Calculated properties

We ran PBEsol on tetragonal LiMg₂NS (P4/mmm) and found that its extinction coefficient κ (λ = 193 nm) is 2.046.
When KBeInF6 (P21/m) is calculated with r²SCAN, the calculated E_gap is 5.97 eV.
When rhombohedral MgZrAs₂ (R3̄m) is calculated with r²SCAN, the unscreened Drude plasma frequency ħω_p is 2.64 eV, the minimum unscreened plasma energy over polarizations is 2.38 eV, the lowest bulk plasmon energy is 0.60 eV, the spectral width of the transmission window above the plasmon is 0.19 eV, the −Re(ε)/Im(ε) at a wavelength of 633 nm is 0.13 and the percentage of solar radiation absorbed by an opaque slab is 56 %.
When a substitutional vanadium impurity at the tin site in monoclinic Ca₂PtSnO₆ (P2₁/c) is calculated with r²SCAN with HSE06 band edges, the (+1/0) defect level above the top of the valence band is 1.38 eV, the donor ionization energy (+1/0) is 1.37 eV, the acceptor ionization energy (0/-1) is 2.10 eV and the (0/-1) defect level below the bottom of the conduction band is 0.65 eV.
We ran r²SCAN on orthorhombic Sm₄O₄Se₃ (Amm2) and found that its largest phonon frequency in the Brillouin zone is 576 cm-1, its highest longitudinal-optic mode frequency at the Brillouin zone centre is 533 cm-1, its average phonon frequency ⟨ω⟩ is 234 cm-1, its θ_D (from mean phonon frequency) is 449 K, its width of the largest phonon bandgap is 84 cm-1 and its ZPE is 43.6 meV atom⁻¹.
We ran r²SCAN+D4 on triclinic CdHg₅O₆ (P1̄) (remark: doubtful: it includes the strain energy of another functional's geometry) and found that its formation energy from the elements is -0.54 eV atom⁻¹.
We ran r²SCAN on tetragonal MoRhPd₂ (P4mm) and found that its Mo 4d PDOS per atom integrated over occupied states is 5.0, its centroid of the occupied Mo 4d PDOS (E_F = 0) is -2.98 eV, its Rh 4d PDOS per atom integrated over occupied states is 8.2, its centroid of the occupied Rh 4d PDOS (E_F = 0) is -3.03 eV, its Pd 4d PDOS per atom integrated over occupied states is 9.2 and its centroid of the occupied Pd 4d PDOS (E_F = 0) is -2.98 eV.
We ran r²SCAN on tetragonal Hf₂Ir₂Au (P4/mbm) and found that its calculated band gap with SOC is 0.00 eV.
When tetragonal MgGeP₂ (magnesium germanium phosphide) (I4̄2d) is calculated with Boltzmann equation in r²SCAN+rVV10, the off-diagonal share of the lattice thermal conductivity at room temperature from r2SCAN Boltzmann transport is 0.95 %, the lattice thermal conductivity anisotropy ratio κ_max/κ_min at room temperature (BTE, r2SCAN) is 1.14, the lattice thermal conductivity along the least conductive direction at room temperature (BTE, r2SCAN) is 21.69 W/(m·K), the average phonon linewidth-to-frequency ratio at room temperature from the Boltzmann transport equation with r2SCAN is 0.70 % and the average κ_L at room temperature (BTE, r2SCAN) is 22.73 W/(m·K).
When tetragonal VCo₄ (I4/m) is calculated with r²SCAN, the density is 8.48 g/cm3, the signed distance to the hull of all other phases (positive above) is 45 meV atom⁻¹, the cohesive energy is 4.73 eV atom⁻¹ and the D(E_F) is 0.75 per eV per atom.
We ran r²SCAN on rhombohedral IrBO₃ (R3̄c) (temperature: 300) and found that its largest eigenvalue of κ_lat (r2SCAN, phonon BTE, T = 300 K) is 75.89 W/(m·K), its κ_L (avg., isotopically pure, 300 K, r2SCAN-BTE) is 74.69 W/(m·K), its τ_4ph⁻¹/τ_tot⁻¹ for heat-carrying modes (r2SCAN-BTE, T = 300 K) is 2.9 %, its phonon MFP at 50% of cumulative κ_L at room temperature from the Boltzmann transport equation with r2SCAN is 168.2 nm, its κ_lat along the a axis at room temperature from the phonon Boltzmann equation in r2SCAN is 75.89 W/(m·K) and its κ_ph(300 K) parallel to b from the Peierls–Boltzmann equation at the r²SCAN level is 75.89 W/(m·K).
When tetragonal MoFePt₂ (I4/mmm) is calculated with r²SCAN, the magnetic moment at the Mo site is -0.89 μB, the magnetic moment at the Fe site is 3.08 μB and the magnetic moment at the Pt site is 0.04 μB.
When HgInAsSe (R3m) is calculated with r²SCAN+rVV10, the density is 6.83 g/cm3, the signed distance to the hull of all other phases (positive above) is 24 meV atom⁻¹ and the cohesive energy is 2.61 eV atom⁻¹.
When monoclinic NaLi₂CaAlSiN₄ (Pc) is calculated with PBEsol ΔSCF, scaled to measurement, the estimated position of the lowest-energy 4f–5d absorption of trivalent cerium is 2.24 eV.
When monoclinic Cs₂Cu₂CrTe₄ (C2/m) is calculated with r²SCAN+rVV10, the abs(C_Q) for Cu is 14.1 MHz, the highest NQR transition frequency for Cu is 7.94 MHz, the V_zz(Cr) is 1.20 ×10²¹ V/m², the chromium electric field gradient (EFG) asymmetry parameter is 0.39, the abs(C_Q) for Cr is 4.34 MHz and the highest NQR transition frequency for Cr is 2.22 MHz.
When orthorhombic Sc₃RuGaAl₂Ge₂ (Amm2) is calculated with PET-OMat-S (machine-learned potential), the formation energy from the elements is -0.74 eV atom⁻¹.
When tetragonal Ag₂CoSiTe₄ (I4̄2m) is calculated with r²SCAN, the volume is 29.2 A^3/atom.
When triclinic C₈H₉Cl₂NO₄ (P1̄) is calculated with r²SCAN+rVV10, the average C Bader charge is 0.50 e, the average H Bader charge is 0.26 e, the average O Bader charge is -1.19 e, the average N Bader charge is -1.15 e and the average Cl Bader charge is -0.23 e.
We ran r²SCAN on tetragonal Ca₂NiIr₃Ga₄ (P4̄m2) and found that its unscreened Drude plasma frequency ħω_p is 4.04 eV, its minimum unscreened plasma energy over polarizations is 3.36 eV, its lowest bulk plasmon energy is 14.14 eV, its −Re(ε)/Im(ε) at a wavelength of 633 nm is 0.38, its percentage of solar radiation absorbed by an opaque slab is 36 % and its VLT (10 nm film) is 24 %.
When cubic NaSbF₆ (sodium hexafluoroantimonate(V)) (Fm3̄m) is calculated with r²SCAN, the single-crystal elastic constant C11 is 65.8 GPa, the single-crystal elastic constant C12 is 5.3 GPa and the single-crystal elastic constant C44 is 4.4 GPa.
We ran HSE06 on monoclinic ScInW₂N₆ (Pm) (-3% biaxial strain in the (100) plane, other dimensions held) and found that its lowest Γ-point phonon frequency excluding acoustic modes (imaginary reported as negative) is 55.14 cm-1.
We ran r²SCAN on the (10-14) surface of Sc2SbAs (R-3m) and found that its E_vac − E_F is 4.29 eV.
When monoclinic SrMgF₄ (strontium magnesium fluoride) (P2₁) is calculated with r²SCAN+D4, the formation energy from the elements is -4.05 eV atom⁻¹.
We ran r²SCAN on Ti on InAs(110) and found that its areal energy density of the interface is -1.57 J m-2.